Computed values

We ran r2SCAN + SOC on negative charge carriers (e⁻) in GaAl₂N₃ (space group Cm) and found that its Seebeck coefficient (1e+18 cm⁻³ doping, 900 K) is -472 μV/K, its Seebeck coefficient (1e+19 cm⁻³ doping, 900 K) is -278 μV/K and its Seebeck coefficient (1e+20 cm⁻³ doping, 900 K) is -111 μV/K.
We ran PBEsol on RbLiRuF₆ (space group P312) and found that its highest spin moment of any atom is 1.271 Bohr magnetons.
When substitutional P on the Si site (PSi) in MgSi₂B₁₂ (space group Pnma) (Wyckoff 4c, x = 0.42, y = 0.25, z = 0.1, in the chemical potential limit that most favors the defect) is calculated with r2SCAN with HSE06 band edges, the formation energy for EF in the middle of the band gap is 0.72 eV.
When Nb₂CoAu (space group P4/mmm) is calculated with r²SCAN, the DOS(EF) is 0.77 per eV per atom.
When NbIr3 on ZnO(10-10) is calculated with r2SCAN with HSE06 band edges (remark: this method failed its lab check), the n-SBH is 0.00 eV and the p-SBH is 2.49 eV.
We ran r²SCAN on the NaTiPdAgBi₂ (100) surface (space group I2₁2₁2₁) (remark: may be polar) and found that its surface formation energy is 0.70 J m⁻².
When Rb₂IrO₂F₄ (space group C2/m) is calculated with r2SCAN shifted to the HSE06 gap, the refractive index extrapolated to infinite wavelength is 1.86, the ion-clamped dielectric constant is 3.47, the refractive index n (λ = 589 nm) is 1.98, the long-wavelength birefringence is 0.634, the Δn(589 nm) is 0.968 and the photon energy hν at the 1 per micron onset of direct absorption is 1.87 eV.
We ran PBE on C14 HfAl2 (space group P63/mmc) and found that its lattice parameter a is 5.256 Å and its length of lattice vector c is 8.701 Å. When HfAl2 (P63/mmc) is measured, a = 5.25, c = 8.68 Å.
When SrScPd₂Al (space group I-4m2) is calculated with HSE06, the DOS within ~0.2 eV of EF is 0.525 states/eV per atom.
We ran PBEsol on LiZnAsO₄ (space group I-4) (constrained to the LiZnPO₄ lattice) (remark: without LO-TO splitting) and found that its maximum zone-center phonon frequency (no LO-TO splitting) is 811 cm⁻¹.
When a film of TaN (10-11) (P-6m2) on orthorhombic MoO₃ (100) is calculated with r2SCAN+rVV10 (remark: this method failed a lab check: work of separation), the work of separation W_sep is 3.82 J m⁻².
When Sr₂AcGaO₅ (space group I4/mcm) is calculated with HSE06, the calculated VBM–CBM gap is 4.92 eV.
When LaCu₄Ga (space group Cmmm) is calculated with r²SCAN, the imaginary dielectric function ε2 (interband only) at 0.5 eV is 91, the imaginary dielectric function ε2 (interband only) at 0.75 eV is 59, the imaginary dielectric function ε2 (interband only) at 1 eV is 44, the imaginary dielectric function ε2 (interband only) at 1.25 eV is 28, the imaginary dielectric function ε2 (interband only) at 1.5 eV is 21 and the imaginary dielectric function ε2 (interband only) at 2 eV is 9.0.
We ran r²SCAN on CaSe2O5 (space group Pbcn) (remark: without LO-TO splitting) and found that its maximum zone-center phonon frequency (no LO-TO splitting) is 913 cm⁻¹.
When Ca₄Mg₃Cu₂ (space group C2/m) is calculated with r²SCAN, the imaginary dielectric function ε2 (interband only) at 3 eV is 3.7 and the imaginary dielectric function ε2 (interband only) at 5 eV is 3.1.
When CdAsS₃ (space group C2/m) is calculated with r2SCAN+rVV10, the calculated VBM–CBM gap is 1.92 eV.